DFT results

Within r2SCAN+SOC, tetragonal Cr2CoB2 (P4/mbm) is found to have a spin magnetisation of 1.21 T. trigonal chromium sesquiselenide (P-31c) was studied in r2SCAN+SOC, where its spin magnetisation equals 0.68 T. Within r2SCAN+SOC, tetragonal Ni12ZnSi3 (P4/mmm) is found to have a spin magnetisation of 0.17 T. Within r2SCAN+SOC, trigonal HfW3Fe8 (P3m1) is found to have a spin magnetisation of 1.44 T. Within r2SCAN+SOC, MnPd2Au (P4/mmm) is found to have a spin magnetisation of 0.85 T. cubic CsMg4Mn6O15 (Im-3m) was studied in r2SCAN+SOC, where its spin magnetisation equals 0.85 T. Within r2SCAN+SOC, tetragonal Mg2MnPd6 (P42/mnm) is found to have a spin magnetisation of 0.38 T. Within r2SCAN+SOC, Cr3FeNi12 (P4/mmm) is found to have a spin magnetisation of 0.96 T. tetragonal ScNi9Al2 (P4/mmm) was studied in r2SCAN+SOC, where its spin magnetisation equals 0.20 T. Within r2SCAN+SOC, tetragonal CoPt4 (I4/mmm) is found to have a spin magnetisation of 0.55 T. La2Ni12Cu5 (R-3m) was studied in r2SCAN+SOC, where its spin magnetisation equals 0.16 T. Within r2SCAN+SOC, FePt12Cu3 (P4/mmm) is found to have a spin magnetisation of 0.25 T. tetragonal Mn2CoGe (P4/mmm) was studied in r2SCAN+SOC, where its spin magnetisation equals 1.95 T. In the lab, Mn2CoGe (F-43m) shows a saturation moment per atom of 0.7475 μB (polycrystal, 5 K, SQUID). Within r2SCAN+SOC, tetragonal NbVFe2 (P4/mmm) is found to have a spin magnetisation of 0.52 T. Within r2SCAN+SOC, tetragonal CoNi9Ge2 (P4/mmm) is found to have a spin magnetisation of 0.47 T. tetragonal Ti2VZn (P4/mmm) was studied in r2SCAN+SOC, where its spin magnetisation equals 0.45 T. Within r2SCAN+SOC, tetragonal V3Co4Zn (P4/mmm) is found to have a spin magnetisation of 0.61 T. Within r2SCAN+SOC, orthorhombic ZrNi5 (Cmmm) is found to have a spin magnetisation of 0.18 T. BaAg2AlF8 (P-1) was studied in r2SCAN+SOC, where its spin magnetisation equals 0.07 T. orthorhombic Rb2MnSe3 (Cmcm) was studied in r2SCAN+SOC, where its spin magnetisation equals 0.19 T. Within r2SCAN+SOC, tetragonal MnNi14Al (P4/mmm) is found to have a spin magnetisation of 0.84 T. Within r2SCAN+SOC, Co20Al3B6 (Fm-3m) is found to have a spin magnetisation of 0.97 T. As measured, it has a saturation moment per atom of 0.41 μB (Cr23C6 type). Within r2SCAN+SOC, tetragonal PtCrSnO6 (P42nm) is found to have a spin magnetisation of 0.24 T. Within r2SCAN+SOC, rhombohedral chromium germanium tritelluride (R-3) is found to have a spin magnetisation of 0.25 T. Measurements on it find a net moment of 0.6 μB/atom (roughly, at 2 K, by SQUID magnetometry, on a single crystal). Within r2SCAN+SOC, monoclinic FrCrV2O7 (P2/c) is found to have a spin magnetisation of 0.23 T. monoclinic Fe2Ni6Rh (C2/m) was studied in r2SCAN+SOC, where its spin magnetisation equals 1.29 T. Within r2SCAN+SOC, tetragonal Ni6InAl (P4/mmm) is found to have a spin magnetisation of 0.22 T. tetragonal AgCu2MnS4 (I-42m) was studied in r2SCAN+SOC, where its spin magnetisation equals 0.15 T. monoclinic Ni3RhCu2 (C2/c) was studied in r2SCAN+SOC, where its spin magnetisation equals 0.40 T. Within r2SCAN+SOC, tetragonal Mn2Co5GeB2 (P4/mbm) is found to have a spin magnetisation of 1.15 T. monoclinic Fe2Pd8Pt (C2/m) was studied in r2SCAN+SOC, where its spin magnetisation equals 0.71 T. Within r2SCAN+SOC, tetragonal Fe4CoB2P (I4/mcm) is found to have a spin magnetisation of 1.44 T. When Fe4CoB2P (alloy, tetragonal Cr5B3 type, I4/mcm) is measured, the saturation moment per atom is 0.8387 μB (5 K, SQUID magnetometry).